Computed values

With r2SCAN, we obtain for orthorhombic Ca3LaMg2 [Pmc2_1] an E_form of -0.03 eV atom⁻¹.

With r2SCAN, we obtain for orthorhombic ordered Ga0.5Al0.5O [Pna2_1] a total magnetic moment per atom of 0.00 μB/atom.

With r2SCAN, we obtain for SrLa3Pt [P21/m] a principal component of the electric field gradient at the strontium site of -4.28 ×10²¹ V/m², an electric field gradient asymmetry η at the strontium nucleus of 0.30, a magnitude of CQ(Sr) of 31.6 MHz and a frequency of the uppermost Sr NQR line of 5.23 MHz.

With PET-OMat-S (machine-learned potential), we obtain for tetragonal NbAlMo6 [P4/mmm] an elastic constant C44 of 72.59 GPa, a Hill-averaged Poisson ratio of 0.342, a longitudinal sound velocity vl (polycrystalline) of 5.838 km/s, a shear sound speed (polycrystalline) of 2.859 km/s and an elastic Debye temperature θD of 379.8 K.

Calculations on tetragonal CuAlTe2 [I-42d] with BEEF-vdW yield an E_form of -0.34 eV atom⁻¹.

With r2SCAN+U, we obtain for the (201) surface of Mg3VO4 [Cmmm] (ending in Mg3VO4 over Mg3VO4) a calculated Eg,surf of 1.22 eV.

Calculations on a Li interstitial (Li_i) in monoclinic S2I2O11 [P2_1/c] with r2SCAN+rVV10 with HSE06 band edges (remark: further charges may be stable) yield an emission FWHM at 300 K for hole capture in charge state 0 of 0.76 eV.

With r2SCAN, we obtain for monoclinic LiBaBO3 [P2_1/c] a volume of 12.6 Å³/atom. Measurements on LiBaBO3 (P21/c) find a volume of 12.51 Å³/atom (diffraction).

With r2SCAN+rVV10, we obtain for triclinic BaAg2Te2 [P-1] a single-crystal elastic constant C24 of -1.0 GPa, a single-crystal elastic constant C25 of 7.9 GPa, a single-crystal elastic constant C26 of 5.8 GPa, a single-crystal elastic constant C34 of 3.9 GPa, a single-crystal elastic constant C35 of -7.1 GPa and a single-crystal elastic constant C36 of -2.1 GPa.

With r2SCAN+D3(BJ), we obtain for a two-dimensional crystal of monoclinic ordered PtS0.5Te1.5 [C2/m] (2 layers) a cleavage energy of 0.38 J/m².

Calculations on rhombohedral Ti2GaB6 [R-3m] with WC yield a density of states N(E) averaged over approximately EF ± 0.2 eV of 0.199 states/eV per atom.

Calculations on LiNb13O33 [C2/m] with r2SCAN yield an energy above the hull (EAH) of 22 meV/atom, an E_coh of 6.67 eV atom⁻¹ and a density ρ of 4.37 g/cm³.